CsYSe$_{2}$O$_{6}$ in P6$_{3}$mc by DFT (PBE) -> net spin moment 0.0 μ_B/atom
Na2HgS2 in C2/m by r2SCAN meta-GGA -> shear modulus G 8.6 GPa, Young's modulus E 23 GPa
V$_{3}$Mg$_{4}$NaO$_{12}$ in I$\bar{4}$2d by r2SCAN meta-GGA -> calculated band gap E$_{g}$ 3.7 eV
SnSi$_{5}$ in I$\bar{4}$m2, (001) biaxial strain, ε = -3% by PET-MAD-S 1.6 (machine-learned potential) -> strain energy 16.96 meV atom⁻¹, mean in-plane stress σ$_{∥}$ (positive = tensile) -4.207 GPa
Li$_{8}$SO$_{3}$ in Pm$\bar{3}$m by PET-MAD-S 1.6 (machine-learned potential) -> atomic volume 10 Å³/atom
AlCuAgTi in P4mm by SevenNet-0 (machine-learned potential) (remark: doubtful: it relaxed to a cell whose proportions differ from the given one's by over 8%) -> B$_{0}$ 128 GPa
Mg$_{3}$LuRbSe$_{5}$ in P6$_{3}$mc by r2SCAN meta-GGA -> calculated direct band gap 2.86 eV
TiBaO$_{2}$S in Pmm2, (010) biaxial strain, ε = -2.4% by PBE0 -> calculated band gap E$_{g}$ 3.2 eV
MnVCaSrO$_{6}$ in Pmmm by MACE-MPA-0 (machine-learned potential) -> lowest optical phonon frequency at Γ (imaginary shown as negative) -206.7 cm-1
cesium hexafluorozirconate in P6$_{3}$mc by r2SCAN meta-GGA -> atomic volume 21 Å³/atom; vs measured: Cs2ZrF6 (P-3m1): volume = 19.81 Å³/atom (diffraction)
K2CaAs2 in Immm by the Wannier-Mott model (on r2SCAN's masses and permittivity) -> exciton radius in the hydrogenic Wannier-Mott model 23.8 Å, excitonic binding energy E$_{B}$ from the Mott–Wannier model 0.042 eV
CsFeMo2O8 in P-3 by r2SCAN+U -> B$_{0}$ 15 GPa
molybdenum disulphide, 2D sheet, bilayer, 180° twist, S on top of Mo by PET-OMAD-S+D3(BJ) (machine-learned potential) -> bilayer binding energy 0.842 J/m²
PtRb$_{2}$C$_{2}$ in P$\bar{3}$m1, (0001) biaxial strain, ε = +3% by DFT (PBEsol) -> atomic volume 27 Å³/atom; vs measured: unstrained PtRb2C2 (P-3m1): volume = 26.08 Å³/atom (diffraction)
Al$_{3}$Th in P6$_{3}$/mmc by phonons alone in PBEsol, at 300 K -> electron λ$_{mfp}$(300 K) 8.9 nm
rock-salt ZrC in Fm-3m, +3% biaxial strain in the (001) plane by r2SCAN meta-GGA -> atomic volume 14 Å³/atom; vs measured: unstrained ZrC (Fm-3m): volume = 12.98 Å³/atom (298 K, diffraction)
ordered Zr$_{0.25}$Hf$_{0.75}$N in Pm$\bar{3}$m by DFT (PBEsol) -> lowest optical phonon frequency at Γ (imaginary shown as negative) 146.0 cm-1, electron-phonon interaction constant lambda 0.698, electron MFP at 300 K 6.100 nm
germania in Fm$\bar{3}$m by DFT-LDA -> atomic volume 9 Å³/atom; vs measured: GeO2 (P42/mnm): volume = 9.26 Å³/atom (diffraction)
α-sodium aluminate by r2SCAN meta-GGA -> average sound velocity v$_{m}$ 5.96 km/s, fastest elastic wave speed in any crystal direction 9.89 km/s, min. single-crystal sound speed (all directions) 4.67 km/s, polycrystalline acoustic impedance 32.6 MRayl, minimum lattice thermal conductivity at 300 K (Cahill model) 1.67 W/(m K)
BiNa in P4/mmm by DFT (PBEsol) -> resistivity of a square wire of width 8 nm at 300 K 24.9 micro-ohm cm
TlCs$_{2}$SbI$_{6}$ in Fm$\bar{3}$m by r2SCAN meta-GGA -> electron DOS mass 0.944 m_e, electron effective mass in the lightest direction 0.245 m_e, electron effective mass in the heaviest direction 0.245 m_e, CB to CB+1 separation ΔE at the CBM k-point 0.00 eV, valence-band DOS effective mass 0.13 m_e, minimum eigenvalue of the hole effective-mass tensor 0.14 m_e
FeGeSe$_{2}$ in Aem2 by r2SCAN meta-GGA -> atomic volume 24 Å³/atom
AlRhCaSi$_{2}$ in P4/nmm by DFT (PBE) -> atomic volume 18 Å³/atom
germanium by DFT (PBEsol) -> atomic volume 23 Å³/atom; vs measured: volume = 22.63 Å³/atom (diffraction)